Calculated properties

r²SCAN gives Cd2SnSiAs4 (I-4, No. 82) a volume per atom of 26.1 Å^3/atom.

SevenNet-l3i5 (machine-learned potential) gives Pb6S5Se (C2/m, No. 12) (+1.6% strain applied along the [100] axis) a volume per atom of 27.7 Å^3/atom.

r²SCAN+U predicts that Sr2FeAlO6 (Fm-3m) has a volume per atom of 10.8 Å^3/atom.

r²SCAN predicts that LiCaCd2F8 (Pmmm, No. 47) has a volume per atom of 12.5 Å^3/atom.

r²SCAN gives Re3HS4 (C2/m) a volume per atom of 19.6 Å^3/atom.

r²SCAN gives Tm6Mn23 (Fm-3m, No. 225) a volume per atom of 17.2 Å^3/atom.

r²SCAN gives YFeSi (P4/nmm) a volume per atom of 18.5 Å^3/atom.

HSE06 gives Pb2CGe (R3m) a volume per atom of 24.7 Å^3/atom.

r²SCAN predicts that La4NiGa12 (Im-3m, No. 229) has a volume per atom of 20.5 Å^3/atom.

PET-MAD-S 1.6 (machine-learned potential) predicts that V2Pd3 (I4/mmm, No. 139) has a volume per atom of 14.2 Å^3/atom.

r²SCAN gives Zr3NiSb7 (Pnma, No. 62) a volume per atom of 22.9 Å^3/atom. Experimentally, it has a volume of 22.50 Å³/atom (295 K, diffraction).

GGA-PBEsol predicts that TaWMo4CuIr (Pmm2, No. 25) (biaxially strained by +2% in the (010) plane) has a volume per atom of 15.5 Å^3/atom.

r²SCAN predicts that Au6LiAg (Cmmm, No. 65) (-1.5% strain applied along the [010] axis) has a volume per atom of 17.0 Å^3/atom.

r²SCAN+D3(BJ)-ATM gives Cs2PoBrCl5 (I4mm) a volume per atom of 33.4 Å^3/atom.

r²SCAN gives YRhSn (P-62m) a volume per atom of 20.9 Å^3/atom.

r²SCAN+rVV10 predicts that C28H32N2O4S4 (P-1, No. 2) has a volume per atom of 9.3 Å^3/atom.

HSE06+D3 predicts that NaCl-type CaS has a volume per atom of 22.0 Å^3/atom. In the lab, it shows a volume of 23.03 Å³/atom (diffraction).

r²SCAN gives ZrNiAl3 (P21/m, No. 11) a volume per atom of 15.8 Å^3/atom.

GGA-PBEsol predicts that CdTl4P4S (R3m) (at 1 GPa) has a volume per atom of 26.3 Å^3/atom.

r²SCAN+rVV10 predicts that FrCuAu2S2 (C2/m, No. 12) has a volume per atom of 28.0 Å^3/atom.

SOGGA predicts that NbPt2 (Immm, No. 71) has a volume per atom of 15.4 Å^3/atom. Measurements on it find a volume of 15.60 Å³/atom (diffraction).

r²SCAN gives Sc3HfC2 (P3m1, No. 156) a volume per atom of 17.2 Å^3/atom.

r²SCAN predicts that Lu4Pd3PtP4 (Fmm2, No. 42) has a volume per atom of 18.0 Å^3/atom.

GGA-PBEsol predicts that Sc4PdAu3Ag4 (Imm2, No. 44) has a volume per atom of 17.7 Å^3/atom.

r²SCAN gives SrCaTe4 (P4/nbm, No. 125) a volume per atom of 33.4 Å^3/atom.

r²SCAN+U predicts that SrTb2Fe2O7 (P42/mnm, No. 136) has a volume per atom of 12.3 Å^3/atom. Experimentally, it has a volume of 12.42 Å³/atom (diffraction).

r²SCAN+rVV10 gives CsZr3F13 (P63mc) a volume per atom of 15.0 Å^3/atom.

EAM (force field) gives Pd5Ag (C2/m, No. 12) a volume per atom of 15.0 Å^3/atom.

GGA-PBEsol predicts that SrAuIn (Pnma, No. 62) (biaxially strained by +2.25% in the (001) plane) has a volume per atom of 25.9 Å^3/atom.

LDA gives BaCuP (P63/mmc, No. 194) a volume per atom of 21.8 Å^3/atom.

r²SCAN predicts that a substitutionally disordered alloy of Cr0.75Mn0.25As (P63/mmc, No. 194) has a volume per atom of 17.2 Å^3/atom.

revPBE+D3 predicts that EuIrGe3 (I4mm, No. 107) has a volume per atom of 19.1 Å^3/atom.